DFT results

Crystal & Space group & System & Method & Remark & Result & experiment \\
\hline
CsCl-type FeSi & - & - & r2SCAN meta-GGA & - & electrical resistivity at 300 K 12.0 μΩ-cm & - \\
trigonal TiNpSrO₆ & P3̄1c, No. 163 & - & r2SCAN meta-GGA & - & separation of the two highest valence bands in the VBM spin channel 0.00 eV; ΔE to VB top of opposite spin 0.74 eV & - \\
Mo2VSnS8 & P3m1 & In substituting for Mo (site 1 of 2), 1 in 6 & r²SCAN+rVV10 & doubtful & net μ$_{spin}$ per cell 3.06 μB & - \\
LaAuGa & Imm2 & - & r2SCAN meta-GGA & - & ΔE$_{f}$ -0.91 eV per atom & - \\
C14H18N2O & P-1 & - & r²SCAN+rVV10 & - & nitrogen 2p occupation number per atom 3.5; occupied N 2p band centre relative to the VBM -5.40 eV & - \\
KB6 & Pm-3m & - & r2SCAN meta-GGA & - & bulk modulus B 139 GPa & - \\
Lu$_{2}$SiO$_{5}$ & P2$_{1}$/c, no. 14 & Sn$_{Si}$ center, 1 out of 4 & r²SCAN+rVV10 & - & calculated width of the largest electronic gap close to E$_{F}$ 3.772 eV; calculated electronic gap between occupied and empty levels 3.772 eV & undoped Lu2SiO5 (C2/c): optical gap = 6.6 eV (8 K) \\
1T-HfSe$_{2}$ & P-3m1, no. 164 & shear strain of +3.38% between the [11-20] and [1-100] directions & DFT-LDA & - & calculated band gap 0.20 eV & unstrained HfSe2 (CdI2-type layered hexagonal, P-3m1): band gap = 1.22 eV (single crystal, 300 K, optical absorption) \\
Ti$_{0.641}$Zr$_{0.359}$S$_{2}$ & P-3m1, no. 164 & random solid solution & r²SCAN+rVV10 & - & alloy mixing energy E$_{mix}$ 18.2 meV/atom; interaction parameter Ω 0.237 eV per shared site; volumetric mass density 3.43 g/cc; excess volume relative to Vegard's law 0.4 % & - \\
V$_{2}$O$_{5}$ & P1, no. 1 & - & r²SCAN+rVV10 & - & C$_{11}$ 50.9 GPa; C$_{12}$ 27.0 GPa; C$_{13}$ 38.8 GPa; C$_{22}$ 80.6 GPa; C$_{23}$ 73.3 GPa; C$_{33}$ 191 GPa & - \\
ZnGaAlSe$_{4}$ & I-4, no. 82 & - & r2SCAN meta-GGA & - & ΔE$_{hull}$ 10 meV/atom; cohesive energy per atom 3.44 eV per atom; volumetric mass density 4.72 g/cc & - \\
NaGe & P21/c & - & HSE06 hybrid DFT & - & calculated band gap 1.24 eV & - \\
K5PaF9 & Cmc21 & - & r2SCAN meta-GGA & - & fluorine 2p occupation number per atom 5.6; occupied F 2p band centre relative to the VBM -6.13 eV & - \\
AgHg2AlS4 & I-42m & (100) surface, 5.8 Å film & HSE06 hybrid DFT & - & surface EA 3.93 eV & - \\
Ca$_{2}$Pd$_{4}$InSi$_{3}$ & P-4m2, no. 115 & - & r2SCAN meta-GGA & - & principal EFG component V$_{zz}$ at the Ca site 1.20 ×10²¹ V/m²; EFG asymmetry (Ca) 0.30; magnitude of the Ca quadrupole coupling constant 1.19 MHz; position of the highest-frequency peak in the calcium NQR spectrum 0.252 MHz; principal EFG component V$_{zz}$ at the In site -6.99 ×10²¹ V/m²; EFG asymmetry (In) 0.00 & - \\
Ba2CdCaSe4 & P2/m & - & r2SCAN meta-GGA & - & volumetric mass density 5.107 g/cc; ⟨d$_{NN}$⟩ 3.036 Å; cell length a 7.619 Å; cell parameter along the b axis 4.398 Å; unit cell dimension c 7.676 Å; angle between the a and c axes of the conventional cell 110.1 degrees & - \\
Gd2BiAuO6 & P-1 & - & r²SCAN shifted to the HSE06 gap & - & index of refraction at 36° to the a-axis for a wavelength of 589 nm 2.27; refractive index at 589 nm at 40° to the c axis 2.50; refractive index at 589 nm in a direction 32° from the b axis 2.92 & - \\
CsCuBr$_{3}$ & I4/mmm, no. 139 & +1.6% uniaxial deformation along [001] & MACE-MPA-0 (machine-learned potential) & - & cell volume per atom 33.4 Å3/atom & unstrained CsCuBr3 (C2221): volume = 30.98 Å³/atom (diffraction) \\
Zr3InN & Cmcm & (130) surface, ending in In over 3 Zr & r2SCAN meta-GGA & - & outward relaxation of surface In atoms relative to the slab center 0.07 Å & - \\
MnIrGe & P-62m, no. 189 & - & r2SCAN meta-GGA & - & magnetic moment at the Mn site 3.93 μB; magnetic moment at the Ir site 0.18 μB & - \\
FeIr7 & I4/mmm & Mn substituting for Fe, 1 in 4 & HSE06 hybrid DFT & doubtful & net μ$_{spin}$ per cell 0.800 μB & - \\
GaZrO$_{x}$ glass (Ga:Zr = 83:17) & - & - & r²SCAN+rVV10 & a learned potential made the glass & isochoric specific heat capacity from harmonic phonons at 500 K 0.578 J g⁻¹ K⁻¹; isochoric specific heat capacity from harmonic phonons at 600 K 0.599 J g⁻¹ K⁻¹ & - \\
Sr$_{2}$CuO$_{2}$ClI(100) surface & I4mm, no. 107 & 5.9 Å thick & r2SCAN meta-GGA & - & work function φ 4.16 eV & - \\
P63/mmc WS2(0001) on P3121 AlPO4(0001) & - & - & r²SCAN+rVV10 & - & W$_{sep}$ 0.30 J/m^2; minimum atom–atom distance between film and substrate 2.71 Å; interface dipole potential step ΔV -0.64 eV & - \\
1L MoS$_{2}$/ZrC (100) interface & - & - & r²SCAN+rVV10 & - & work of separation without relaxation 0.564 J/m^2; vertical separation d$_{z}$ at the interface 3.019 Å; WF of the contact 3.976 eV; E$_{vac}$(with sheet) − E$_{vac}$(without sheet) 0.433 eV & - \\
BaZnTe2O7 & Ama2 & - & r²SCAN shifted to the HSE06 gap & - & optical absorption edge at 1 μm⁻¹ (direct transitions only) 4.07 eV; calculated optical absorption onset relative to E$_{g}$ 0.50 eV; optical absorption edge at 10 μm⁻¹ (direct transitions only) 4.51 eV; linear absorption coefficient (direct transitions, 589 nm) 0.00 per μm; η$_{max}$ of an ideal 0.5 μm thick solar cell (direct transitions only) 0.4 % & - \\
NbRuRhSn & I-4m2, no. 119 & - & r2SCAN meta-GGA & - & N(E$_{F}$) with SOC 0.35 per eV per atom & - \\
CaLaIrGa & Amm2 & - & r2SCAN meta-GGA & - & magnitude of the La quadrupole coupling constant 24.6 MHz; position of the highest-frequency peak in the lanthanum NQR spectrum 4.93 MHz; principal EFG component V$_{zz}$ at the Ga site 5.40 ×10²¹ V/m²; EFG asymmetry (Ga) 0.03; magnitude of the Ga quadrupole coupling constant 22.3 MHz; position of the highest-frequency peak in the gallium NQR spectrum 11.2 MHz & - \\
BaWSe$_{4}$ & I4$_{1}$/amd, no. 141 & - & r2SCAN meta-GGA & - & cell volume per atom 36.6 Å3/atom & - \\
CaBi$_{2}$MnO$_{6}$ & R3, no. 146 & - & r²SCAN+U and HSE06 & - & ε$_{s}$ 37.7 & - \\
SrCuInS3 & P21/m & In vacancy, in the growth that favours it most & r²SCAN with HSE06 band edges & - & formation energy in the +1 charge state with the Fermi level at the valence band maximum 2.35 eV; formation energy in the -3 charge state with the Fermi level at the valence band maximum 3.36 eV & - \\
Na$_{5}$NpO$_{4}$ & C2/m, no. 12 & - & r²SCAN+U & - & electron population outside the atomic regions per formula unit 0.33 & - \\